Computed values

According to r²SCAN, trigonal Pd2Pt3Zn4 [P-3m1, no. 164] has an energy above the ground-state hull of 44 meV per atom, a cohesive energy E_c of 4.00 eV atom⁻¹, a total DOS at the Fermi energy of 0.24 per eV per atom, a band value of the electronic specific heat coefficient of 5.22 mJ/(mol K²), a crystal density of 13.73 g/cc and a formation enthalpy with spin-orbit coupling of -0.516 eV atom⁻¹. At the r²SCAN level, orthorhombic BaPd2In5 [Immm, no. 71] shows an energy above the ground-state hull of 0.0 meV per atom, a cohesive energy E_c of 3.37 eV atom⁻¹, a total DOS at the Fermi energy of 0.29 per eV per atom, a band value of the electronic specific heat coefficient of 5.52 mJ/(mol K²) and a crystal density of 7.84 g/cc. According to r²SCAN, tetragonal RuRh4Al5 [P4/mmm, no. 123] has an energy above the ground-state hull of 16 meV per atom, a cohesive energy E_c of 5.71 eV atom⁻¹, a total DOS at the Fermi energy of 0.23 per eV per atom, a band value of the electronic specific heat coefficient of 5.4 mJ/(mol K²) and a crystal density of 8.15 g/cc. At the r²SCAN level, tetragonal LaTi2Ga4 [I4/mmm, no. 139] shows an energy above the ground-state hull of 102 meV per atom, a cohesive energy E_c of 4.07 eV atom⁻¹, a total DOS at the Fermi energy of 0.57 per eV per atom, a band value of the electronic specific heat coefficient of 9.31 mJ/(mol K²) and a crystal density of 6.47 g/cc. At the r2SCAN+rVV10 level, orthorhombic Ba2YMgTe5 [Cmc2_1, no. 36] shows an energy above the ground-state hull of 74 meV per atom, a cohesive energy E_c of 4.16 eV atom⁻¹, a total DOS at the Fermi energy of 0.61 per eV per atom, a band value of the electronic specific heat coefficient of 12.87 mJ/(mol K²), a crystal density of 5.33 g/cc and a formation enthalpy with spin-orbit coupling of -1.592 eV atom⁻¹. At the r2SCAN+rVV10 level, tetragonal La5GeTe4 [I4/m, no. 87] shows an energy above the ground-state hull of 7 meV per atom, a cohesive energy E_c of 5.26 eV atom⁻¹, a total DOS at the Fermi energy of 0.53 per eV per atom, a band value of the electronic specific heat coefficient of 12.5 mJ/(mol K²), a crystal density of 6.39 g/cc and a formation enthalpy with spin-orbit coupling of -1.730 eV atom⁻¹. According to r²SCAN, Y2PtZn [P21/m] has an energy above the ground-state hull of 0.0 meV per atom, a cohesive energy E_c of 4.73 eV atom⁻¹, a total DOS at the Fermi energy of 0.74 per eV per atom, a band value of the electronic specific heat coefficient of 7.04 mJ/(mol K²), a crystal density of 8.04 g/cc and a formation enthalpy with spin-orbit coupling of -0.879 eV atom⁻¹. According to r²SCAN, orthorhombic La12Zn5Sn [Immm, no. 71] has an energy above the ground-state hull of 52 meV per atom, a cohesive energy E_c of 3.48 eV atom⁻¹, a total DOS at the Fermi energy of 1.01 per eV per atom, a band value of the electronic specific heat coefficient of 42.8 mJ/(mol K²), a crystal density of 6.25 g/cc and a formation enthalpy with spin-orbit coupling of -0.273 eV atom⁻¹. According to r2SCAN+rVV10, triclinic Au3Sb2Te2 [P-1, no. 2] has an energy above the ground-state hull of 102 meV per atom, a cohesive energy E_c of 3.15 eV atom⁻¹, a total DOS at the Fermi energy of 0.29 per eV per atom, a band value of the electronic specific heat coefficient of 4.76 mJ/(mol K²), a crystal density of 9.68 g/cc and a formation enthalpy with spin-orbit coupling of 0.005 eV atom⁻¹. According to r²SCAN, Ti3MoAl2 [P-3m1] has an energy above the ground-state hull of 0.0 meV per atom, a cohesive energy E_c of 4.90 eV atom⁻¹, a total DOS at the Fermi energy of 0.34 per eV per atom, a band value of the electronic specific heat coefficient of 4.86 mJ/(mol K²) and a crystal density of 5.10 g/cc. At the r²SCAN level, alpha-PdBi2 [C2/m, no. 12] shows an energy above the ground-state hull of 18 meV per atom, a cohesive energy E_c of 3.08 eV atom⁻¹, a total DOS at the Fermi energy of 0.36 per eV per atom, a band value of the electronic specific heat coefficient of 2.58 mJ/(mol K²), a crystal density of 11.31 g/cc and a formation enthalpy with spin-orbit coupling of -0.156 eV atom⁻¹. When it is measured, the Sommerfeld coefficient is 3.6 mJ/(mol K²) (from the heat capacity, on a single crystal) and the density is 11.65 g/cm³ (α, X-ray density). According to r²SCAN, tetragonal MgPt3 [I4/mmm, no. 139] has an energy above the ground-state hull of 26 meV per atom, a cohesive energy E_c of 5.29 eV atom⁻¹, a total DOS at the Fermi energy of 0.75 per eV per atom, a band value of the electronic specific heat coefficient of 7.08 mJ/(mol K²), a crystal density of 16.62 g/cc and a formation enthalpy with spin-orbit coupling of -0.570 eV atom⁻¹. Experiment gives MgPt3 (Pm-3m) a formation enthalpy of -178 kJ/mol (powder, 298 K, solution calorimetry in tin).